Task: estimate the DFT-r2SCAN result for orthorhombic Sr2Ni5Ge4 (Fmmm).
Answer: volume 17 Å³ per atom

Task: estimate the DFT-r2SCAN result for triclinic La4Zr3O12 (P-1).
Answer: elastic constant (C11) 233 GPa, elastic constant (C12) 125 GPa, elastic constant (C13) 115 GPa, elastic constant (C22) 252 GPa, elastic constant (C23) 106 GPa and elastic constant (C33) 218 GPa

Task: estimate the DFT-PBEsol result for monoclinic Ag2Sb2SeS5 (Cm) (at 3 GPa).
Answer: volume 22 Å³ per atom

Q: What does rigid-ion Morse (force field) give for Ca2ZrO4 (Pbam)?
A: The shear modulus (Hill average) is 65.20 GPa, the Young's modulus (Hill average) is 168.3 GPa, the Poisson's ratio (Hill average) is 0.290, the longitudinal speed of sound in a polycrystal is 7.313 km/s, the transverse speed of sound in a polycrystal is 3.974 km/s and the elastic Debye temperature is 554.0 K.

Task: estimate the DFT-r2SCAN result for orthorhombic YBO3 (Pnma).
Answer: hole mass (along b) 0.88 m_e, hole mass (along a) 3.8 m_e and hole mass (along c) 4.2 m_e

Task: estimate the r2SCAN+rVV10 result for TlBiSnCl6 (P42nm).
Answer: field gradient Vzz (Tl) -1.79 ×10²¹ V/m², field gradient's asymmetry (Tl) 0.87, field gradient Vzz (Bi) -8.26 ×10²¹ V/m², field gradient's asymmetry (Bi) 0.86, quadrupole coupling size (Bi) 84.3 MHz and highest NQR line (Bi) 13.2 MHz

Q: What does DFT-r2SCAN give for orthorhombic Mg6RhAg5 (Immm)?
A: The energy of formation is -0.3 eV per atom.

Q: What does r2SCAN with spin–orbit coupling give for rhombohedral Ba2CoIr (R3m)?
A: The magnetic anisotropy constant is 2.03 MJ/m³, the magnetic anisotropy energy is 1.7 meV per magnetic atom, the magnetic anisotropy field is 25 T, the magnetic hardness parameter is 7.71 and the spin magnetisation is 0.21 T.

Task: estimate the DFT-r2SCAN result for Zr4Rh7Si6 (Im-3m).
Answer: absorption of a small sphere in water (400 to 700 nm) 10 μm²/μm³ and absorption of a small sphere in water (700 to 1350 nm) 2.3 μm²/μm³

Task: estimate the DFT-r2SCAN result for tetragonal Pd3CuBe2 (P4/mmm).
Answer: electrons per atom (filled shells, Pd 4d) 9.3, band centre from the Fermi level (filled shells, Pd 4d) -3.70 eV, electrons per atom (filled shells, Cu 3d) 9.8 and band centre from the Fermi level (filled shells, Cu 3d) -2.31 eV

Q: What does OFR2 give for Ca2ZnNi2 (Immm) (+1.6% biaxial strain in the (100) plane, other dimensions held)?
A: The density of states within about 0.2 eV of the Fermi level is 0.522 states/eV per atom, the energy relative to the unstrained cell is 3.194 meV/atom and the mean in-plane stress, positive in tension is 2.059 GPa.

Task: estimate the r2SCAN+rVV10 result for Al(111) deposited on TiSi2(111) (C54 structure).
Answer: work of separation 1.74 J/m², work of adhesion (at most twice the metal's surface energy) 1.74 J/m², contact angle 46 degrees and spacing 1.82 Å

Q: What does r2SCAN+U shifted to the HSE06 gap give for monoclinic Li2Mn3GeO8 (C2/m)?
A: The refractive index at long wavelengths is 2.13, the electronic permittivity is 4.52, the refractive index at 589 nm is 2.26, the birefringence at long wavelengths is 0.169, the birefringence at 589 nm is 0.172 and the onset of direct absorption at 1 per μm is 2.53 eV.

In experiments on unstrained Mg2V2O7 (P21/c), the volume is 11.74 Å³/atom (diffraction).
Task: estimate the DFT-PBEsol result for alpha-Mg2V2O7 (-3% uniaxial strain along [010]).
Answer: volume 12 Å³ per atom

Task: estimate the r2SCAN+rVV10 shifted to the HSE06 gap result for monoclinic Tl2NbBr2Cl4 (C2/m).
Answer: refractive index at long wavelengths 2.13, electronic permittivity 4.52, refractive index at 589 nm 2.22, birefringence at long wavelengths 0.050, birefringence at 589 nm 0.057 and onset of direct absorption at 1 per μm 1.71 eV

Task: estimate the r2SCAN+rVV10 result for monoclinic La3AsNS (P2_1/m).
Answer: resistivity times mean free path along worst axis 51.1 ×10⁻¹⁶ Ω m²

Q: What does DFT-r2SCAN give for V4AlSn (P3m1)?
A: The shear modulus is 65 GPa and the Young's modulus is 165 GPa.

Q: What does DFT-r2SCAN give for monoclinic Be2ZnCdS4 (Pm) (on the lattice of Be2ZnCdSe4) (remark: without LO-TO splitting)?
A: The top optical phonon is 480 cm⁻¹.

Task: estimate the DFT-PBEsol result for a (100) slab of tetragonal MnFeAl (P4/nmm) (7.0 Å film).
Answer: mean distance to the nearest neighbour 2.385 Å, distance between the film's outermost nuclei 5.708 Å and shortest distance between two atoms 2.319 Å

Task: estimate the LDA+U result for monoclinic C12H24MnN6O2S4 (P2_1/c) (at 4 GPa).
Answer: largest spin moment on one atom 4.426 μB

Q: What does r2SCAN+U give for monoclinic Ca3MnO4 (C2/m)?
A: The density is 3.81 g/cm³ and the energy above competing phases is 20 meV/atom.

Q: What does DFT-HSE06 give for Mn2RuSi (F-43m)?
A: The lowest optical phonon at the zone centre (negative if imaginary) is 174.2 cm⁻¹.

Task: estimate the DFT-PBEsol result for rhombohedral IrNiSn4 (R-3m).
Answer: lowest optical phonon at the zone centre (negative if imaginary) 65.05 cm⁻¹

Q: What does r2SCAN+rVV10 give for K3CePu2Se6 (C2/m)?
A: The energy of formation is -1.9 eV per atom.